crystal; space group; system; theory; remark; result; experiment
W4SiC; P4/mcc; -; r2SCAN-L; -; density of states within about 0.4 eV of the Fermi level 0.530 states/eV per atom; -
AuCaP; Amm2; -; HSE06 hybrid DFT; -; density of states within about 0.4 eV of the Fermi level 0.170 states/eV per atom; -
SnGa2La2; P4/mbm; Al incorporated on the Ga sublattice, 1 in 12; HSE06 hybrid DFT; -; density of states within about 0.4 eV of the Fermi level 0.419 states/eV per atom; -
Y2Rh3Au; R-3m; Ni substituting for Au, 1 in 4; DFT-LDA; -; density of states within about 0.4 eV of the Fermi level 0.796 states/eV per atom; -
CGe8Si3; P3m1; -; r2SCAN meta-GGA; -; density of states within about 0.4 eV of the Fermi level 0.082 states/eV per atom; -
Pt3Rh; I4/mmm; Au incorporated on the Rh sublattice, 1 in 8; optB88-vdW; -; density of states within about 0.4 eV of the Fermi level 1.595 states/eV per atom; -
ordered W2.5Mo0.5Al; P-4m2; neutral missing Mo atom, 32-atom cell; TPSS; -; density of states within about 0.4 eV of the Fermi level 0.471 states/eV per atom; -
CrNi4; I4/m; -; mBEEF; -; density of states within about 0.4 eV of the Fermi level 1.278 states/eV per atom; -
ordered ZrS1.25Se0.5Te0.25; P3m1; at 6 GPa; HSE06+D3(BJ); doubtful: the average over energy may be far from the value at the Fermi level itself, and can even change the other way; density of states within about 0.4 eV of the Fermi level 0.226 states/eV per atom; -
ScIrAu2; P4/mmm; Hf substituting for Sc, 1 in 8; SG4; -; density of states within about 0.4 eV of the Fermi level 0.214 states/eV per atom; -
AlPd8; I4/mmm; -; MGGAC; -; density of states within about 0.4 eV of the Fermi level 0.960 states/eV per atom; -
VTi3C2N2; P4/mmm; Sn incorporated on the vanadium sublattice, 1 in 4; optB88-vdW; -; density of states within about 0.4 eV of the Fermi level 0.419 states/eV per atom; -
Ti3CN2; P4/nmm; neutral missing N atom (site 2 of 2), 48-atom cell; MS-B86bl; -; density of states within about 0.4 eV of the Fermi level 0.322 states/eV per atom; -
Fe2SrPAs; I4mm; -; r2SCAN+SOC; -; density of states within about 0.4 eV of the Fermi level 0.617 states/eV per atom; -
V12Al3Sn; Pmmm; neutral Al vacancy (site 1 of 2), 32-atom cell; DFT (PBEsol); -; density of states within about 0.4 eV of the Fermi level 1.331 states/eV per atom; -
AgPt7; Fm-3m; -; HISS; -; density of states within about 0.4 eV of the Fermi level 0.827 states/eV per atom; -
Ir3Pt2Ni; P-1; -; DFT (PBEsol); -; density of states within about 0.4 eV of the Fermi level 1.317 states/eV per atom; -
Ga2Ti6N; P4/mmm; Hg incorporated on the Ga sublattice, 1 in 8; r2SCAN+SOC; -; density of states within about 0.4 eV of the Fermi level 0.958 states/eV per atom; -
Y4AuAl3; P4/mmm; -; HSE06 hybrid DFT; -; density of states within about 0.4 eV of the Fermi level 0.434 states/eV per atom; -
η-Mn3N2; -; spins ferromagnetic; r2SCAN meta-GGA; -; "density of states within about 0.4 eV of the Fermi level 0.440 states/eV per atom; spin polarisation near the Fermi level 10.42 %; largest spin moment on one atom 3.537 μB"; Mn3N2 (I4/mmm): ordered moment = 3.4 μB (for Mn, 11 K, neutron powder diffraction)
Pt2VMoSe8; P2/m; -; rVV10; -; "density of states within about 0.4 eV of the Fermi level 0.580 states/eV per atom; spin polarisation near the Fermi level 27.11 %; largest spin moment on one atom 1.371 μB"; -
PbIr2Ge; P-6m2; -; DFT (PBEsol); doubtful; density of states within about 0.4 eV of the Fermi level 0.434 states/eV per atom; -
ordered Hf0.5Zr0.5PdCuIn; P-4m2; -; mTASK; -; density of states within about 0.4 eV of the Fermi level 0.364 states/eV per atom; -
NiCoIr2Cr2; Pm; 1 + 1 superlattice; DFT (PBEsol); -; density of states within about 0.4 eV of the Fermi level 0.984 states/eV per atom; -
AuNiNb6; Pm-3; neutral Ni antisite on the Nb site, 32-atom cell; HISS; -; density of states within about 0.4 eV of the Fermi level 0.795 states/eV per atom; -
ordered TiSi1.25Ge0.75; Cm; -; revTPSS; -; density of states within about 0.4 eV of the Fermi level 0.313 states/eV per atom; -
Fe3Cu; Pmm2; -; DFT-LDA; doubtful; "density of states within about 0.4 eV of the Fermi level 1.245 states/eV per atom; spin polarisation near the Fermi level 21.20 %; largest spin moment on one atom 1.599 μB; magnetocrystalline anisotropy (positive for an easy axis) 0.001 meV/atom; magnetocrystalline anisotropy per volume (positive for an easy axis) 0.008 MJ/m³; orbital moment of the most magnetic element 0.027 μB"; -
HfTe2Se; Pm; -; optB86b-vdW; -; density of states within about 0.4 eV of the Fermi level 0.284 states/eV per atom; -
CoFeY2Ge4; C2; +2.25% biaxial strain in the (001) plane, other dimensions held; DFT (PBEsol); -; "density of states within about 0.4 eV of the Fermi level 0.758 states/eV per atom; energy relative to the unstrained cell 14.03 meV/atom; mean in-plane stress, positive in tension 5.448 GPa"; -
NiRuAl3; Cmme; 2 + 2 superlattice; DFT-LDA; -; density of states within about 0.4 eV of the Fermi level 0.390 states/eV per atom; -
ordered Sr2.5Ca0.5Ag2Zn; C2/m; at 2 GPa; HSE06 hybrid DFT; -; density of states within about 0.4 eV of the Fermi level 0.665 states/eV per atom; -
Sn2TaS2Se4; P3m1; neutral missing Se atom (site 3 of 4), 36-atom cell; HSE06+D3(BJ); -; density of states within about 0.4 eV of the Fermi level 0.208 states/eV per atom; -